{"compound": "SbAl4PAs4", "space_group": "Imm2, No. 44", "system": "at a pressure of 4 GPa", "method": "PET-OMAD-S (machine-learned potential)", "average volume per atom [A^3/atom]": 22.7}
{"compound": "Pb3UO6", "space_group": "Pnma, No. 62", "measured": "volume 17.39 Å³/atom (diffraction)", "method": "r2SCAN", "average volume per atom [A^3/atom]": 17.6}
{"compound": "La3Ir3Sb4", "space_group": "I-43d", "method": "r2SCAN", "average volume per atom [A^3/atom]": 24.8}
{"compound": "Hf2InGa", "space_group": "P4/mmm, No. 123", "method": "HISS", "average volume per atom [A^3/atom]": 19.7}
{"compound": "Mo5Ge3", "space_group": "I4/mcm, No. 140", "system": "uniaxially strained by +0.75% along [001]", "method": "r2SCAN", "average volume per atom [A^3/atom]": 15.1}
{"compound": "Sr2CuWO6", "space_group": "C2/m", "measured": "Sr2CuWO6 (I4/m): volume 12.40 Å³/atom (diffraction)", "method": "r2SCAN", "average volume per atom [A^3/atom]": 12.5}
{"compound": "Ba2Ir2S5", "space_group": "P1, No. 1", "method": "r2SCAN", "average volume per atom [A^3/atom]": 27.4}
{"compound": "KSrHgI5", "space_group": "C2/c, No. 15", "method": "r2SCAN+rVV10", "average volume per atom [A^3/atom]": 45.5}
{"compound": "ZnPtTe4", "space_group": "P2/m, No. 10", "method": "r2SCAN+D4", "average volume per atom [A^3/atom]": 25.2}
{"compound": "Cu2Ag4Au5", "space_group": "Pbam", "method": "r2SCAN", "average volume per atom [A^3/atom]": 16.5}
{"compound": "BaNiPuS3", "space_group": "Cmcm, No. 63", "method": "r2SCAN", "average volume per atom [A^3/atom]": 22.9}
{"compound": "LaY", "space_group": "R3m, No. 160", "method": "r2SCAN", "average volume per atom [A^3/atom]": 35.7}
{"compound": "Y5Ru2Bi", "space_group": "I4/mcm, No. 140", "method": "r2SCAN+rVV10", "average volume per atom [A^3/atom]": 25.4}
{"compound": "ThSi", "space_group": "Pnma", "measured": "volume 24.08 Å³/atom (diffraction)", "method": "HSE06", "average volume per atom [A^3/atom]": 24.1}
{"compound": "PbCd3S3Se", "space_group": "R3m, No. 160", "system": "at a pressure of 4 GPa", "method": "PET-OMAD-S (machine-learned potential)", "average volume per atom [A^3/atom]": 25.9}
{"compound": "LiNiSb", "space_group": "F-43m, No. 216", "method": "HSEsol", "average volume per atom [A^3/atom]": 16.1}